First-principles data

As measured, NdCoAsO (P4/nmm) has an ordered moment of 0.3 μB (tetragonal ZrCuSiAs-type (1111), for Co, 15 K, neutron powder diffraction). Within HSE06, NdCoAsO (space group #129) (remark: 4f moments left out) is found to have a sizes of the largest moments within atomic spheres (Co) of 0.83 μB.

Within HSE06, CdB2O4 (space group #87) (-2.4% uniaxial strain along [001]) is found to have a calculated band gap of 4.25 eV.

Within r2SCAN + spin-orbit coupling, conduction electrons in SiSe2 (space group #140) is found to have a highest power factor over relaxation time (300 K) of 15 ×10¹⁰ W/(m K² s), a highest power factor over relaxation time (600 K) of 37 ×10¹⁰ W/(m K² s) and a highest power factor over relaxation time (900 K) of 58 ×10¹⁰ W/(m K² s).

Within r2SCAN, the Ti-Cu-In compound Ti3Cu2In2 (space group #65) is found to have a states at the Fermi level per eV per atom of its element (Ti 3d) of 0.74, a states at the Fermi level per eV per atom of its element (Cu 3d) of 0.086, a states at the Fermi level per eV per atom of its element (In 5s) of 0.016 and a states at the Fermi level per eV per atom of its element (In 5p) of 0.14.